Simulation summary

Li5NbP3 (Imm2)
functional: r2SCAN meta-GGA
remark: the magnetic order is undecided
maximum atomic magnetic moment μ_max: 0.53 μ_B
magnetisation μ0M: 0.07 T
absolute DOS spin polarization at EF: 66 %
ferromagnetic stabilization energy relative to the lowest competing magnetic order: 2 meV per magnetic atom

IrO7V2 (C2/c)
functional: HSE06+D3
maximum atomic magnetic moment μ_max: 0.45 μ_B
magnetisation μ0M: 0.12 T

Gd2O48Sc27Y3 (R-3)
functional: r2SCAN meta-GGA
remark: the magnetic order is undecided
maximum atomic magnetic moment μ_max: 6.83 μ_B
magnetisation μ0M: 0.16 T
ferromagnetic stabilization energy relative to the lowest competing magnetic order: 0.0 meV per magnetic atom

MnSe (P4/nmm)
functional: r2SCAN meta-GGA
maximum atomic magnetic moment μ_max: 4.11 μ_B
magnetisation μ0M: 0.00 T
ferromagnetic stabilization energy relative to the lowest competing magnetic order: -352.5 meV per magnetic atom

L10 CoPt
functional: r2SCAN meta-GGA
maximum atomic magnetic moment μ_max: 2.21 μ_B
magnetisation μ0M: 1.07 T
absolute DOS spin polarization at EF: 58 %
ferromagnetic stabilization energy relative to the lowest competing magnetic order: 25 meV per magnetic atom
experiment: ordered moment = 1.7 μB (for Co, on a powder), net moment = 1.2 μB/atom

Ni3Si4O10(O2)2 (P-1)
functional: r2SCAN+U
maximum atomic magnetic moment μ_max: 1.65 μ_B
magnetisation μ0M: 0.00 T
ferromagnetic stabilization energy relative to the lowest competing magnetic order: -11.3 meV per magnetic atom

olivine-type lithium nickel phosphate
functional: HSE06 hybrid DFT
maximum atomic magnetic moment μ_max: 1.74 μ_B
magnetisation μ0M: 0.00 T
ferromagnetic stabilization energy relative to the lowest competing magnetic order: -7 meV per magnetic atom
experiment: ordered moment = 2.2 μB (for Ni, give or take 0.2, at 5 K, by neutron diffraction, on a single crystal)

GeY8 (P-62m)
functional: r2SCAN meta-GGA
maximum atomic magnetic moment μ_max: 0.09 μ_B
magnetisation μ0M: 0.00 T
absolute DOS spin polarization at EF: 0.00 %
ferromagnetic stabilization energy relative to the lowest competing magnetic order: -6.5 meV per magnetic atom

Be6Os7U4 (Im-3m)
functional: r2SCAN meta-GGA
maximum atomic magnetic moment μ_max: 0.83 μ_B
magnetisation μ0M: 0.17 T
absolute DOS spin polarization at EF: 42 %
ferromagnetic stabilization energy relative to the lowest competing magnetic order: 13 meV per magnetic atom

Ba2FeO5Tl (Ima2)
functional: r2SCAN+U
maximum atomic magnetic moment μ_max: 3.65 μ_B
magnetisation μ0M: 0.00 T
ferromagnetic stabilization energy relative to the lowest competing magnetic order: -154 meV per magnetic atom

FeHf6Pb2 (P-62m)
functional: r2SCAN meta-GGA
remark: the magnetic order is undecided
maximum atomic magnetic moment μ_max: 1.49 μ_B
magnetisation μ0M: 0.00 T
absolute DOS spin polarization at EF: 0.00 %
ferromagnetic stabilization energy relative to the lowest competing magnetic order: -4 meV per magnetic atom

NaGdGa4 (P-6m2)
functional: r2SCAN meta-GGA
maximum atomic magnetic moment μ_max: 7.08 μ_B
magnetisation μ0M: 0.00 T
absolute DOS spin polarization at EF: 0.00 %
ferromagnetic stabilization energy relative to the lowest competing magnetic order: -6 meV per magnetic atom

Cu5O10V2 (P-1)
functional: r2SCAN+U
maximum atomic magnetic moment μ_max: 0.68 μ_B
magnetisation μ0M: 0.00 T
ferromagnetic stabilization energy relative to the lowest competing magnetic order: -20 meV per magnetic atom

As2IrKMn4 (P4/mmm)
functional: r2SCAN meta-GGA
maximum atomic magnetic moment μ_max: 3.88 μ_B
magnetisation μ0M: 0.00 T
absolute DOS spin polarization at EF: 0.00 %
ferromagnetic stabilization energy relative to the lowest competing magnetic order: -286 meV per magnetic atom

MnPd2 (Pnma)
functional: r2SCAN meta-GGA
maximum atomic magnetic moment μ_max: 4.16 μ_B
magnetisation μ0M: 0.00 T
absolute DOS spin polarization at EF: 0.00 %
ferromagnetic stabilization energy relative to the lowest competing magnetic order: -87 meV per magnetic atom
experiment: ordered moment = 4 μB (orthorhombic, powder, for Mn, sample with 32 at% Mn, neutron diffraction)

Nb2TaTe8V (R3m)
functional: r2SCAN+rVV10
remark: the magnetic order is undecided
maximum atomic magnetic moment μ_max: 1.33 μ_B
magnetisation μ0M: 0.13 T
absolute DOS spin polarization at EF: 12 %
ferromagnetic stabilization energy relative to the lowest competing magnetic order: 0.0 meV per magnetic atom

O5RhSc2 (C2/m)
functional: r2SCAN meta-GGA
remark: the magnetic order is undecided
maximum atomic magnetic moment μ_max: 0.55 μ_B
magnetisation μ0M: 0.13 T
absolute DOS spin polarization at EF: 100 %

Fe3O6Sc (R32)
functional: HSE06 hybrid DFT
maximum atomic magnetic moment μ_max: 3.96 μ_B
magnetisation μ0M: 0.00 T
ferromagnetic stabilization energy relative to the lowest competing magnetic order: -188 meV per magnetic atom

FeO6Sc3 (P1)
functional: r2SCAN+U
maximum atomic magnetic moment μ_max: 4.00 μ_B
magnetisation μ0M: 0.00 T
ferromagnetic stabilization energy relative to the lowest competing magnetic order: -63 meV per magnetic atom

CuF6ScSr (P4mm)
functional: r2SCAN meta-GGA
remark: the magnetic order is undecided
maximum atomic magnetic moment μ_max: 0.79 μ_B
magnetisation μ0M: 0.03 T
absolute DOS spin polarization at EF: 77 %
ferromagnetic stabilization energy relative to the lowest competing magnetic order: 0.0 meV per magnetic atom

BiNi2MoO4NF2 (Cm)
functional: r2SCAN+rVV10
maximum atomic magnetic moment μ_max: 1.59 μ_B
magnetisation μ0M: 0.00 T
ferromagnetic stabilization energy relative to the lowest competing magnetic order: -109 meV per magnetic atom

La2CuAlO6 (R-3)
functional: r2SCAN+U
maximum atomic magnetic moment μ_max: 1.02 μ_B
magnetisation μ0M: 0.00 T
ferromagnetic stabilization energy relative to the lowest competing magnetic order: -14 meV per magnetic atom

AsLa4O2 (P3)
functional: r2SCAN+rVV10
remark: the magnetic order is undecided
maximum atomic magnetic moment μ_max: 0.15 μ_B
magnetisation μ0M: 0.02 T
absolute DOS spin polarization at EF: 4 %

CeTe2I2 (C2/m)
functional: r2SCAN+rVV10
remark: the magnetic order is undecided
maximum atomic magnetic moment μ_max: 0.68 μ_B
magnetisation μ0M: 0.00 T

Ti3Zn2N (P4132)
functional: r2SCAN+rVV10
maximum atomic magnetic moment μ_max: 0.44 μ_B
magnetisation μ0M: 0.32 T
absolute DOS spin polarization at EF: 44 %
ferromagnetic stabilization energy relative to the lowest competing magnetic order: 8 meV per magnetic atom

perovskite CaO3Tc
functional: r2SCAN meta-GGA
maximum atomic magnetic moment μ_max: 1.53 μ_B
magnetisation μ0M: 0.00 T
ferromagnetic stabilization energy relative to the lowest competing magnetic order: -241 meV per magnetic atom

Sc2MgHf (Pmm2)
functional: r2SCAN meta-GGA
remark: the magnetic order is undecided
maximum atomic magnetic moment μ_max: 0.49 μ_B
magnetisation μ0M: 0.00 T
absolute DOS spin polarization at EF: 0.00 %
ferromagnetic stabilization energy relative to the lowest competing magnetic order: -3 meV per magnetic atom

IrNiO6Sr (P-31c)
functional: r2SCAN+U
maximum atomic magnetic moment μ_max: 1.05 μ_B
magnetisation μ0M: 0.00 T
ferromagnetic stabilization energy relative to the lowest competing magnetic order: -14 meV per magnetic atom

MnSi2Ta (P2_1)
functional: r2SCAN meta-GGA
remark: the magnetic order is undecided
maximum atomic magnetic moment μ_max: 2.95 μ_B
magnetisation μ0M: 0.00 T
absolute DOS spin polarization at EF: 0.00 %
ferromagnetic stabilization energy relative to the lowest competing magnetic order: -1 meV per magnetic atom

HfTaMoSe6 (P3)
functional: r2SCAN+rVV10
remark: the magnetic order is undecided
maximum atomic magnetic moment μ_max: 0.13 μ_B
magnetisation μ0M: 0.01 T
absolute DOS spin polarization at EF: 25 %
ferromagnetic stabilization energy relative to the lowest competing magnetic order: 0.0 meV per magnetic atom

HgNi3O8Sb (R-3m)
functional: r2SCAN+U
remark: the magnetic order is undecided
maximum atomic magnetic moment μ_max: 1.06 μ_B
magnetisation μ0M: 0.06 T
absolute DOS spin polarization at EF: 100 %
ferromagnetic stabilization energy relative to the lowest competing magnetic order: -2 meV per magnetic atom

CrO6ScTe (P-31c)
functional: HSE06 hybrid DFT
maximum atomic magnetic moment μ_max: 2.44 μ_B
magnetisation μ0M: 0.00 T
ferromagnetic stabilization energy relative to the lowest competing magnetic order: -5 meV per magnetic atom